We ran GGA-PBEsol on clausthalite (PbSe) and found that its shear modulus (isotropic average) is 30.0 GPa, its isotropic modulus of elasticity E is 75.8 GPa, its Poisson's ratio (polycrystalline average) is 0.265, its second-order elastic constant C$_{11}$ is 139 GPa, its second-order elastic constant C$_{12}$ is 11.4 GPa and its second-order elastic constant C$_{13}$ is 11.4 GPa. When it is measured, the shear modulus is 25.3 GPa (300 K, ultrasonic pulse-echo), the Young's modulus is 65.2 GPa (rock salt, ultrasonic sound velocity), the Poisson's ratio is 0.29 (300 K, from measured sound speeds, ultrasonic pulse-echo), the C11 is 123.7 GPa (300 K) and the C12 is 19.3 GPa (300 K).